When Tl$_2$Cd$_3$Te$_4$ in P-3m1, No. 164 (element: Tl) is calculated with PBEsol, harmonic, the upper bound over lower bound of the lowest phononic bandgap from DFT-PBEsol (taken as 1 without a gap) is 1.08, the phonon zero-point energy (ZPE) with the PBEsol functional is 14.3 meV per atom, the harmonic lattice entropy at 298 K from PBEsol phonons is 488.7 J/(mol K), the Tl-projected mean phonon frequency from PBEsol is 41 cm⁻¹, the mean force constant of Tl (PBEsol) is 24 N/m and the single-axis r.m.s. vibration amplitude of thallium at 0 K calculated with the PBEsol functional is 0.0489 Å. When Ta$_2$MoN$_3$ in P-6m2, No. 187 is calculated with PBEsol, the S(298.15 K) is 108.06 J/(mol K). When CuPSe$_3$ in P-31m, No. 162 (element: Cu) is calculated with PET-OMAD, harmonic, at constant volume, on a structure that the potential relaxed and DFT didn't, the MLIP harmonic C$_V$(298 K) is 116.0 J/(mol K). We ran a learned potential, quasi-harmonic to first order, at constant pressure, on a structure that the potential relaxed and DFT didn't on Li$_3$In in Fm-3m, No. 225 and found that its constant-pressure heat capacity at 300 K from a machine-learning potential is 92.0 J/(mol K). When alpha-quartz beryllium difluoride (BeF2) is calculated with PBEsol, the lowest optical-branch frequency at the BZ center (negative for an imaginary mode) is 84.06 cm⁻¹, the α$_V$/3 (300 K) is 33.86 ppm/K, the in-plane (⊥ c) coefficient of linear thermal expansion at 300 K is 33.75 ppm/K, the linear thermal expansion coefficient parallel to the c axis at 300 K is 34.09 ppm/K, the average Grüneisen parameter at 300 K is 0.667 and the isobaric heat capacity at 300 K is 51.45 J/(mol K). As measured, it has a heat capacity of 51.84 J/(mol K) (298.15 K, adiabatic calorimetry). As measured, BeF2 (amorphous) has a linear thermal expansion coefficient of 7.5 10⁻⁶/K (298 K), a linear thermal expansion coefficient of 4 10⁻⁶/K and a linear thermal expansion coefficient of 6.8 10⁻⁶/K (300 to 500 K, glass, below Tg). When La$_4$Te$_3$ in I-43d, No. 220 is calculated with a learned potential, quasi-harmonic to first order, at constant pressure, on a structure that the potential relaxed and DFT didn't, the constant-pressure heat capacity at 300 K from a machine-learning potential is 173.6 J/(mol K). When Cs$_2$W$_3$O$_9$(TeO$_3$) in P6$_3$, No. 173 (element: Te) is calculated with r2SCAN, harmonic, the edge wavenumber ratio ν$_{high}$/ν$_{low}$ for the first gap in the r2SCAN lattice vibration spectrum (1 in the absence of a gap) is 1.02, the vibrational zero-point energy at the r²SCAN level is 65.0 meV per atom, the entropy of lattice vibrations at 298 K at the r2SCAN level is 443 J/(mol K), the Te phonon band center from r2SCAN is 193 cm⁻¹, the ⟨F⟩_Te (r²SCAN) is 481 N/m and the one-dimensional root-mean-square displacement of tellurium at 0 K from r2SCAN is 0.034 Å. When RuOs$_3$Si$_4$ in Im-3m, No. 229 is calculated with PET-OMAD-S (machine-learned potential), the α$_V$/3 (300 K) is 8.559 ppm/K, the average Grüneisen parameter at 300 K is 2.409, the isobaric heat capacity at 300 K is 181.28 J/(mol K) and the S(298.15 K) is 211.44 J/(mol K). We ran PBEsol on BAl$_2$As$_3$ in P3m1, No. 156 and found that its S(298.15 K) is 150.42 J/(mol K). When CsAlI4 in I-4 is calculated with PBEsol, harmonic, the upper bound over lower bound of the lowest phononic bandgap from DFT-PBEsol (taken as 1 without a gap) is 1.13, the phonon zero-point energy (ZPE) with the PBEsol functional is 18.1 meV per atom, the harmonic lattice entropy at 298 K from PBEsol phonons is 342.6 J/(mol K) and the harmonic lattice specific heat at 298 K computed with the PBEsol functional is 144.0 J/(mol K). When RuCoSi$_2$ in P4/mmm, No. 123 is calculated with PBEsol, the lowest optical-branch frequency at the BZ center (negative for an imaginary mode) is 133.3 cm⁻¹, the α$_V$/3 (300 K) is 10.53 ppm/K, the in-plane (⊥ c) coefficient of linear thermal expansion at 300 K is 13.94 ppm/K, the linear thermal expansion coefficient parallel to the c axis at 300 K is 3.725 ppm/K, the average Grüneisen parameter at 300 K is 2.472 and the isobaric heat capacity at 300 K is 92.04 J/(mol K). When TiPd$_3$Zn$_2$H in P4/mmm, No. 123 is calculated with PBEsol, harmonic, at constant volume, the harmonic lattice specific heat at 298 K computed with the PBEsol functional is 148.4 J/(mol K). When Ti$_2$WAl in Fm-3m, No. 225 is calculated with a learned potential, harmonic, at constant volume, on a structure that the potential relaxed and DFT didn't, the MLIP harmonic C$_V$(298 K) is 90.0 J/(mol K). We ran PBEsol, harmonic on LuAuSi in P-6m2 (element: Au) and found that its upper bound over lower bound of the lowest phononic bandgap from DFT-PBEsol (taken as 1 without a gap) is 1.22, its phonon zero-point energy (ZPE) with the PBEsol functional is 29.4 meV per atom, its harmonic lattice entropy at 298 K from PBEsol phonons is 112.2 J/(mol K), its Au-projected mean phonon frequency from PBEsol is 96 cm⁻¹, its mean force constant of Au (PBEsol) is 128 N/m and its single-axis r.m.s. vibration amplitude of gold at 0 K calculated with the PBEsol functional is 0.0321 Å. We ran PET-OMAD-S (machine-learned potential) on ZrNi2Sn in Fm-3m and found that its lowest optical-branch frequency at the BZ center (negative for an imaginary mode) is 106.1 cm⁻¹, its α$_V$/3 (300 K) is 16.36 ppm/K, its average Grüneisen parameter at 300 K is 2.752, its isobaric heat capacity at 300 K is 99.96 J/(mol K) and its S(298.15 K) is 155.96 J/(mol K). When β-cadmium indium selenide (CdIn2Se4) in I-4, No. 82 is calculated with PET-OMAD-S (machine-learned potential), the lowest optical-branch frequency at the BZ center (negative for an imaginary mode) is 57.36 cm⁻¹, the α$_V$/3 (300 K) is 10.34 ppm/K, the average Grüneisen parameter at 300 K is 0.626, the isobaric heat capacity at 300 K is 168.91 J/(mol K) and the S(298.15 K) is 292.60 J/(mol K). We ran r2SCAN+rVV10, harmonic on NaScTe$_2$ in R-3m, No. 166 and found that its edge wavenumber ratio ν$_{high}$/ν$_{low}$ for the first gap in the r2SCAN lattice vibration spectrum (1 in the absence of a gap) is 1, its vibrational zero-point energy at the r²SCAN level is 23.7 meV per atom and its entropy of lattice vibrations at 298 K at the r2SCAN level is 160.0 J/(mol K). When KNaSO$_4$ in P3, No. 143 is calculated with a learned potential, harmonic, on a structure that the potential relaxed and DFT didn't, the first phononic band gap edge ratio from a machine-learned interatomic potential (upper/lower, 1 when there is no gap) is 1.62, the zero-point energy from a machine-learned potential is 79.9 meV per atom and the harmonic lattice entropy at 298 K from ML force field phonons is 160.3 J/(mol K). We ran PBEsol, harmonic, at constant volume on CsCdSb in P6$_3$/mmc, No. 194 (element: Cs) and found that its harmonic lattice specific heat at 298 K computed with the PBEsol functional is 73.8 J/(mol K). We ran PBEsol on PdPt$_3$ in Pm-3m, No. 221 and found that its α$_V$/3 (300 K) is 8.596 ppm/K, its average Grüneisen parameter at 300 K is 2.471, its isobaric heat capacity at 300 K is 102.60 J/(mol K) and its S(298.15 K) is 156.48 J/(mol K). When RbMn$_3$CrO$_8$ in P-3m1, No. 164 (element: Rb) is calculated with a learned potential, harmonic, at constant volume, on a structure that the potential relaxed and DFT didn't, the MLIP harmonic C$_V$(298 K) is 231 J/(mol K). When pentaniobium trisilicide (Nb5Si3) in I4/mcm, No. 140 is calculated with PET-MAD corrected by r2SCAN, by thermodynamic integration, the heat of fusion by a potential corrected by DFT is 360.8 kJ/mol, the relative volume change upon melting from a DFT-corrected interatomic potential is 7.2 % and the melting point is 2747 K. Experiment gives it a melting point of 2480 °C (β). We ran PET-OMAD-S (machine-learned potential) on SrPd$_2$P$_2$ in I4/mmm, No. 139 and found that its lowest optical-branch frequency at the BZ center (negative for an imaginary mode) is 88.45 cm⁻¹, its α$_V$/3 (300 K) is 14.67 ppm/K, its average Grüneisen parameter at 300 K is 2.198, its isobaric heat capacity at 300 K is 119.70 J/(mol K) and its S(298.15 K) is 168.15 J/(mol K). We ran a learned potential, harmonic, on a structure that the potential relaxed and DFT didn't on Gd$_2$BeO$_4$ in P2$_1$/c, No. 14 and found that its first phononic band gap edge ratio from a machine-learned interatomic potential (upper/lower, 1 when there is no gap) is 1.05, its zero-point energy from a machine-learned potential is 70.8 meV per atom and its harmonic lattice entropy at 298 K from ML force field phonons is 134.4 J/(mol K). When YCuSi in P6$_3$/mmc, No. 194 is calculated with PBEsol, quasi-harmonic to first order, at constant pressure, the PBEsol specific heat at constant pressure at 300 K is 70.8 J/(mol K). We ran r2SCAN, harmonic, at constant volume on lutetium orthotantalate (LuTaO4) in Pnna, No. 52 and found that its harmonic heat capacity C$_V$ at 298 K (r2SCAN) is 113.4 J/(mol K). We ran PBEsol, harmonic on LiIO4 in P2/c and found that its upper bound over lower bound of the lowest phononic bandgap from DFT-PBEsol (taken as 1 without a gap) is 1.14, its phonon zero-point energy (ZPE) with the PBEsol functional is 70.7 meV per atom, its harmonic lattice entropy at 298 K from PBEsol phonons is 110.4 J/(mol K) and its harmonic lattice specific heat at 298 K computed with the PBEsol functional is 111.6 J/(mol K). When K$_2$Mg$_2$(CO$_3$)$_3$ in P6$_3$/mmc, No. 194 is calculated with r2SCAN+rVV10, harmonic, at constant volume, the harmonic heat capacity C$_V$ at 298 K (r2SCAN) is 258 J/(mol K). We ran PBEsol, harmonic on LaPd2As2 in P4/nmm (element: La) and found that its upper bound over lower bound of the lowest phononic bandgap from DFT-PBEsol (taken as 1 without a gap) is 1, its phonon zero-point energy (ZPE) with the PBEsol functional is 24.8 meV per atom, its harmonic lattice entropy at 298 K from PBEsol phonons is 196.0 J/(mol K), its harmonic lattice specific heat at 298 K computed with the PBEsol functional is 119.5 J/(mol K), its La-projected mean phonon frequency from PBEsol is 96 cm⁻¹ and its single-axis r.m.s. vibration amplitude of lanthanum at 298 K calculated with the PBEsol functional is 0.085 Å. When CsCl-type RbI in Pm-3m is calculated with PBEsol, the α$_V$/3 (300 K) is 53.83 ppm/K, the average Grüneisen parameter at 300 K is 2.238, the isobaric heat capacity at 300 K is 54.94 J/(mol K) and the S(298.15 K) is 117.68 J/(mol K). As measured, RbI (B1, Fm-3m) has a standard entropy of 118.4 J/(mol K) (298.15 K). As measured, RbI (Fm-3m) has a linear thermal expansion coefficient of 39.2 10⁻⁶/K (283 K). As measured, RbI (NaCl structure, Fm-3m) has a Grüneisen parameter of 1.51 (298 K, thermodynamic). As measured, RbI (rock salt, Fm-3m) has a heat capacity of 51.86 J/(mol K) (single crystal, 298 K). We ran PBEsol on D022 NbPd3 in I4/mmm and found that its S(298.15 K) is 135.92 J/(mol K). We ran PBEsol, harmonic, at constant volume on BeHfF6 in P1 and found that its harmonic lattice specific heat at 298 K computed with the PBEsol functional is 153.6 J/(mol K).